Calculated properties

- LiCAF (LiCAF), temperature: 300: r²SCAN highest principal lattice thermal conductivity (LTC) at 300 K from an r2SCAN phonon BTE calculation 5.03 W/m-K, 300 K lattice thermal conductivity (LTC) in the lowest-κ direction from r2SCAN Boltzmann transport calculations 4.59 W/m-K, highest-to-lowest directional ratio of lattice thermal conductivity κl at 300 K obtained by solving the BTE with r2SCAN force constants 1.09, average lattice thermal conductivity κL at 300 K without isotope scattering (Boltzmann transport equation, r2SCAN) 4.74 W/m-K, mean relative phonon linewidth at 300 K (BTE, r2SCAN) 3.7 %, coherence fraction κC/(κP + κC) at 300 K from r2SCAN BTE calculations 14 %
- tetragonal Al₂NaKTe₄ (I-4): HSE06 computed VBM–CBM gap 2.7 eV
- CsAu (Pm-3m), -1% biaxial strain in the (001) plane: rSCAN strain-induced change in total energy 0.613 meV per atom, mean in-plane stress (negative in compression) -0.232 GPa
- monoclinic NbZrHfTe₆ (Cm), atomically thin sheet, 2-layer: PBE+D3(BJ) cleavage energy Ecl 0.6 J/m2
- LiNiFe4O8 (R3m): r2SCAN+U max. atomic moment 3.93 μ_B, magnetization 0.57 T, FM stabilisation energy against the most favourable competing order -221 meV per magnetic atom
- SrCaFe2O5 (C2): r2SCAN+U volumetric mass density 4.53 g/cm3
- tetragonal TlAgSe₂ (I-42d): PBEsol formation energy from the elements -0.1 eV/atom
- D03 Mg₃Y: PBE volumetric mass density 2.74 g/cm3, formation energy with respect to competing phases -14 meV per atom, atomisation energy per atom 2.26 eV/atom, density of states at the Fermi energy 0.51 per eV per atom
- α-AgF2 (Pbca), sheet, 2 layers: PBE+D3(BJ) cleavage energy Ecl 0.5 J/m2
- rhombohedral ordered In₀.₂₅Al₀.₇₅P (R3m): rSCAN effective mass of electrons 0.34 m₀
- tetragonal InPd₅Ge (I4mm): r²SCAN volumetric mass density 10.56 g/cm3, formation energy with respect to competing phases 39 meV per atom, atomisation energy per atom 4.31 eV/atom, density of states at the Fermi energy 0.29 per eV per atom
- galena (PbS) (Fm-3m): r²SCAN average volume per atom 27 Å³/atom [measured: volume = 25.98 Å³/atom (200 K, diffraction)]
- hexagonal Ca₂H₃NO₆ (P-62m): HSE06 computed direct band gap 5.246 eV
- tetragonal TiSi₂C₃ (I-4m2), -1% isotropic strain within the (001) plane: PET-OMAD-S (machine-learned potential) strain-induced change in total energy 2.325 meV per atom, mean in-plane stress (negative in compression) -3.364 GPa
- Tl2PbSnS4 (P21212): r2SCAN+rVV10 computed Eg (direct) 1.58 eV
- cryolite-type CuNa₃F₆: r²SCAN volumetric mass density 3.43 g/cm3, formation energy with respect to competing phases -60 meV per atom, atomisation energy per atom 3.77 eV/atom